First-principles data

Within r²SCAN+U, AcAlPuO6 in P312 is found to have a saturation magnetic polarisation J_s of 0.18 T.
La2AlO4 in P21/c was studied in r2SCAN meta-GGA (remark: the magnetic order is undecided), where its net magnetization equals 0.14 μB per atom.
ZrRhZn in Cmcm, no. 63 was studied in r2SCAN meta-GGA, where its mean Bader basin volume V_Bader of Zr equals 14.2 Å³, its mean Bader basin volume V_Bader of Rh equals 21.9 Å³ and its mean Bader basin volume V_Bader of Zn equals 14.3 Å³.
Within r²SCAN+rVV10, the (0001) surface of GeSb2Te4 in R3m is found to have a γ_surf of 0.17 J/m².
Within RPBE against the same mixture relaxed again, Ca2Si3S in R-3m (compare: mixture) is found to have an energy above the competing-phase mixture (RPBE) of 25 meV atom⁻¹.
Within r²SCAN+U, BaPbNiF6 in P3 is found to have a nickel site moment of 1.74 Bohr magnetons.
Within SCAN, NaBaAgHfS4 in P-421m is found to have a calculated band gap of 2.16 eV.
Within PET-OMAD-S (machine-learned potential), MnCo in Pmma, no. 51 (at 8 GPa) is found to have a softest optical mode frequency at q = 0 (negative if unstable) of 173.6 cm-1.
barytocalcite barium calcium carbonate was studied in an estimate of Ce³⁺'s light (PBEsol ΔSCF and a learned potential's force constants, scaled to measurement), where its estimated E_em (Ce³⁺, 5d→4f) equals 3.36 eV.
Within r2SCAN meta-GGA, Zr2TcIr in Fm-3m is found to have a partial DOS of Zr 4d states at E_F per eV and Zr atom of 0.20, a partial DOS of Tc 4d states at E_F per eV and Tc atom of 0.21 and a partial DOS of Ir 5d states at E_F per eV and Ir atom of 0.12.
Li4NF in R-3m, no. 166 was studied in DFT (PBEsol), where its volume per atom equals 9.9 A^3/atom.
P6/mmm MgB2(0001) on Pm-3m Ti3InN(111), fit 2 was studied in r²SCAN+rVV10, where its d_min (film–substrate) equals 2.32 Å.
Within HSE06 + SOC, hole carriers in copper tungsten selenide (Cu2WSe4) in P-42m, no. 111 is found to have a maximum PF/τ at 300 K of 15 ×10¹⁰ W/(m K² s), a maximum PF/τ at 600 K of 39 ×10¹⁰ W/(m K² s) and a maximum PF/τ at 900 K of 59 ×10¹⁰ W/(m K² s).
Conduction electrons in CdGa4P4S in R3m, no. 160 was studied in HSE06 + SOC, where its Seebeck coefficient α for a doping density of 1e+18/cm³ at 300 K equals -555 uV/K, its Seebeck coefficient α for a doping density of 1e+19/cm³ at 300 K equals -358 uV/K, its Seebeck coefficient α for a doping density of 1e+20/cm³ at 300 K equals -174 uV/K and its Seebeck coefficient α for a doping density of 1e+21/cm³ at 300 K equals -41 uV/K.
Within HSE06 hybrid DFT, an interstitial H atom in ordered Ba0.8Sr0.2O in I4/m, no. 87 is found to have a (+/-) charge transition level above the VBM of 2.79 eV and a (+/-) charge transition level below the CBM of 0.70 eV.
Within r²SCAN+rVV10, Sr3Au2As4 in C2/m, no. 12 is found to have a calculated band gap of 0.00 eV.
Within r²SCAN+U, LaNi2O4 in C2/c, no. 15 is found to have a saturation magnetic polarisation J_s of 0.42 T.
LaYAu4 in C2/m, no. 12 was studied in r2SCAN meta-GGA, where its hyperbolic window width equals 0.00 eV and its average interband ε₂ between 800 and 2500 nm equals 22.
Within r2SCAN meta-GGA, Mg4PdGa in I422, no. 97 is found to have a reflectivity at 450 nm of 71 %, a reflectivity at 550 nm of 76 %, a reflectivity at 633 nm of 77 % and a reflectivity at 650 nm of 77 %.
Within r2SCAN meta-GGA, the 189Os Mössbauer spectrum of Na2SrOsO6 in P21/c is found to have an osmium isomer shift δ_IS (rel. to Ir-189 source) of -2.84 mm/s.
PtGeSeS2 in C2/m, no. 12 was studied in HSE06 + SOC, where its intrinsic thermopower at 900 K with a scattering rate proportional to the density of states equals -802 uV/K.
Fe3Ni3Pd2 in Pmmm was studied in r2SCAN meta-GGA (remark: metallic, and in good metals electrons carry most of the heat), where its B/G equals 2.31, its longitudinal sound velocity equals 5.63 km/s, its transverse speed of sound equals 2.95 km/s, its mean sound velocity v_m equals 3.30 km/s, its Θ_D equals 426 K and its κ_min equals 1.2 W/m·K.
Within AFQMC, cubic perovskite cesium magnesium chloride is found to have a crystal binding energy relative to isolated atoms of 3.600 eV atom⁻¹.
Within DFT-LDA, Al6PAs5 in C222 is found to have a volume per atom of 22.1 A^3/atom.